ZrOF<sub>2</sub>·3H<sub>2</sub>O [Cmcm] / derived from perturbation theory for the dielectric response (r2SCAN) / largest principal refractive index: 1.79 / largest principal Born effective charge of Zr: 7.67 e
La-Mg-In compound LaMgIn [P-62m] / r2SCAN meta-GGA / cell volume per atom: 28.7 Å³/atom
PdTe2 [P-3m1], +2.4% biaxial strain in the (0001) plane, other dimensions held / DFT (PBEsol) / electrical resistivity at 300 K: 21.7 μΩ·cm [expt.: unstrained PdTe2 (P-3m1): resistivity = 23 μΩ cm (single crystal, 295 K, electrical transport)]
K<sub>3</sub>Mo<sub>10</sub>O<sub>30</sub> (potassium molybdenum oxide) [C2/m] / r2SCAN+rVV10 / bulk modulus B: 59 GPa
KAu<sub>3</sub>S<sub>2</sub> (potassium gold sulfide) [P6<sub>3</sub>/mmc] / r2SCAN meta-GGA / formation energy from the elements: -0.42 eV per atom
CsAgH2 [P4/mmm] / a fit to the RPA's screening (on r2SCAN's bands) / range-separation parameter of the model dielectric function: 1.15 Å⁻¹
Li<sub>4</sub>HgNiO<sub>4</sub> (lithium mercury nickel oxide) [R-3m] / r2SCAN meta-GGA / G: 23 GPa / Young's modulus: 63 GPa
ordered Si<sub>0.5</sub>Sn<sub>0.375</sub>Ge<sub>0.125</sub> [Pm-3m] / AM05 / calculated band gap: 0.00 eV
MnSbO<sub>4</sub> [I4<sub>1</sub>md] / r2SCAN+U / density: 6.08 g cm⁻³ / signed distance to the hull of all other phases (positive above): 13 meV/atom / DOS at E<sub>F</sub>: 0.02 per eV per atom
Ca<sub>2</sub>CdBiAs (calcium cadmium bismuth arsenide) [Cmc2<sub>1</sub>] / HSE06 hybrid DFT / calculated band gap: 0.86 eV
Sr<sub>2</sub>ScVO<sub>6</sub> (strontium scandium vanadium oxide) [C2/m] / DFT (PBEsol) / cell volume per atom: 12.0 Å³/atom
ordered ZnS<sub>0.5</sub>Se<sub>0.5</sub> [P3m1] / rVV10 / CBM effective mass: 0.12 m_0